Calculated properties

Cs2Ru(NO)Cl5·2H2O in P21/c / r2SCAN shifted to the HSE06 gap / photon energy hν at the 1 per micron onset of direct absorption: 3.59 eV / calculated absorption onset relative to the band gap: 0.12 eV / photon energy hν at the 10 per micron onset of direct absorption: 4.39 eV / absorption coefficient at 589 nm from direct transitions: 0.00 per μm / ideal solar cell efficiency for a 0.5 μm thick absorber with direct absorption only: 0.6 %
red lead (Pb3O4) in Pbam / r²SCAN / energy spacing of the two uppermost valence bands: 0.59 eV
ordered Ge0.25Si0.75 in P-4m2 / r²SCAN / average linear thermal expansivity at T = 300 K: 3.7 ppm/K / mean coefficient of linear thermal expansion from 300 to 1000 K: 4.6 ppm/K / coefficient of thermal expansion at 300 K in the full quasiharmonic approximation: 3.7 ppm/K / mode-averaged Grüneisen parameter ⟨γ⟩ at T = 300 K: 0.60 / thermal pressure slope αV·KT at 300 K: 0.98 MPa/K / relative volume increase due to zero-point motion: 0.46 % of volume
rutile ruthenium dioxide, -2.25% biaxial strain in the (001) plane / GGA-PBEsol / average volume per atom: 10 Å3/atom; vs experimental value: unstrained RuO2 (P42/mnm): volume = 10.45 Å³/atom (diffraction)
C15H8O7S in P-1 / HSE06 / calculated VBM–CBM gap: 2.2 eV
SrLuCuSe2S in Cmc21 / r²SCAN / harmonic average of the effective mass of holes over crystal directions: 0.557 mₑ / frequency of the highest optical mode at Γ in the computed cell: 274.4 cm⁻¹ / energy relative to the composition-weighted average of SrLuCuSe3 and SrLuCuS3 in their Cmcm forms: 8.482 meV per atom
NH4In(HPO3)2 in P63mc, holes / r2SCAN with spin–orbit coupling / Seebeck coefficient (1e+18 cm⁻³ doping, 600 K): 702 uV/K / Seebeck coefficient (1e+19 cm⁻³ doping, 600 K): 503 uV/K / Seebeck coefficient (1e+20 cm⁻³ doping, 600 K): 305 uV/K / Seebeck coefficient (1e+21 cm⁻³ doping, 600 K): 111 uV/K
silicon phosphide (SiP) in R-3m, at 1.5 GPa / r2SCAN+D3(BJ) (remark: without LO-TO splitting) / maximum zone-center phonon frequency (no LO-TO splitting): 571 cm⁻¹; vs experimental value: SiP (Cmc21) at ambient pressure: highest zone-centre phonon = 554 cm⁻¹ (polarised Raman)
Mg4RhGa in I4/mcm / r²SCAN / B0: 63 GPa
CsRbCa2AsSb in P4mm / LDA / B0: 22 GPa
FeIn2AlO6 in R3 / r2SCAN+U / main component Vzz of the EFG tensor at Fe: 1.66 ×10²¹ V/m² / quadrupole asymmetry parameter for iron: 0.01 / main component Vzz of the EFG tensor at Al: 0.37 ×10²¹ V/m² / quadrupole asymmetry parameter for aluminum: 0.01 / absolute value of the nuclear quadrupole coupling constant of aluminum: 1.32 MHz / position of the highest-frequency peak in the aluminum NQR spectrum: 0.397 MHz
aluminum nitride (AlN), carbon–lithium defect pair (C(N)–Li(Al)) / r²SCAN (remark: C_N–Li_Al can rearrange into a lower defect) / charge-state transition level (-1/-2) referenced to the VBM: 1.74 eV / charge-state transition level (-2/-3) referenced to the VBM: 3.52 eV
NdBi2O4Br in P4/mmm / r²SCAN / electron polaron coupling constant α: 1.50 / polaron binding energy for electrons: 64 meV / polaronic electron mass: 0.36 mₑ / hole Fröhlich coupling constant: 3.06 / stabilisation energy of the hole polaron: 135 meV / mean LO phonon frequency ωLO: 42 meV
Hf2PdSi2 in Immm, at 4.5 GPa / r2SCAN+D3(BJ) / average volume per atom: 16 Å3/atom
K3NaFeCl6 in C2/c / r2SCAN+U+rVV10 (remark: elastically unstable) / elastic stiffness C44: 13.0 GPa / elastic stiffness C55: 14.6 GPa / elastic stiffness C66: -1.2 GPa / elastic stiffness C15: 3.1 GPa / elastic stiffness C25: -1.9 GPa / elastic stiffness C35: 0.3 GPa
Rh6PdPt in C2/m / r²SCAN / formation energy per atom: 0.0 eV per atom
Sc5Fe2Cu in I4/mcm / r²SCAN / main component Vzz of the EFG tensor at Fe: -2.82 ×10²¹ V/m² / quadrupole asymmetry parameter for iron: 0.49 / main component Vzz of the EFG tensor at Cu: 0.70 ×10²¹ V/m² / quadrupole asymmetry parameter for copper: 0.00 / absolute value of the nuclear quadrupole coupling constant of copper: 3.74 MHz / position of the highest-frequency peak in the copper NQR spectrum: 1.87 MHz
TeSe in Fddd / r2SCAN+rVV10 / tellurium 5s occupation number per atom: 1.9 / occupied Te 5s band center relative to the valence band maximum: -11.23 eV / tellurium 5p occupation number per atom: 3.9 / occupied Te 5p band center relative to the valence band maximum: -2.87 eV / selenium 4p occupation number per atom: 4.3 / occupied Se 4p band center relative to the valence band maximum: -3.18 eV
GeIrO4 in Cmmm / HSE06 / calculated VBM–CBM gap: 0.9 eV
BaSrCa2Te4 in P2/m / r2SCAN+rVV10 / E above hull: 22 meV per atom / E_coh: 4.31 eV per atom / density: 4.71 g/cm3 / DFT+SOC formation energy: -1.971 eV per atom
ZrSiO4 in I41/amd / HSE06+D3 / calculated VBM–CBM gap: 6.6 eV; vs experimental value: band gap = 6.5 eV (body-centred tetragonal, approximate experimental value)
SrLa2MnO6 in Cmcm / HSE06 / formation energy per atom: -2.9 eV per atom
Al2(CN2)3 in R-3c, substitutional sulfur impurity at the nitrogen site / r2SCAN with HSE06 band edges / charge-state transition level (+1/-1) referenced to the VBM: 2.64 eV / charge-state transition level (+1/-1) under the CBM: 1.54 eV
LaNi3Zn9 in C2/m / r²SCAN / average volume per atom: 15 Å3/atom
BaGa in R-3m, +3% uniaxial strain along [11-20], other dimensions held / GGA-PBEsol / strain energy Es: 5.915 meV per atom / uniaxial stress σ (positive in tension): 1.629 GPa
Y4InC2S in P-6m2 / r²SCAN / average volume per atom: 21 Å3/atom
Ti6FeZn5 in Immm / r²SCAN / main component Vzz of the EFG tensor at Fe: -0.61 ×10²¹ V/m² / quadrupole asymmetry parameter for iron: 0.45
ZnCo(HPO3)2·5H2O in P-1 / r2SCAN+U / average volume per atom: 10 Å3/atom
Tl(0001) on AlF3(10−10) (rhombohedral trifluoride structure) / r2SCAN+rVV10 (remark: this method failed a lab check: a work of adhesion's change between two substrates) / work of separation: 0.17 J/m2 / adhesion work (no more than twice the surface energy of the metal): 0.17 J/m2 / angle of contact: 130 °
VNi5Pt2 in Pbam / r²SCAN / average Bader volume of V: 8.9 Å3 / average Bader volume of Ni: 10.6 Å3 / average Bader volume of Pt: 17.1 Å3
W2Ni3Si in Amm2 / r²SCAN / main component Vzz of the EFG tensor at Si: 2.06 ×10²¹ V/m² / quadrupole asymmetry parameter for silicon: 0.17
monolayer GeS on CoSi2(111) / r2SCAN+rVV10 with HSE06 band edges (remark: the sheet didn't stay whole; this method failed a lab check: a barrier's change between two contacts, against spectra) / n-SBH: 1.061 eV / p-SBH: 1.338 eV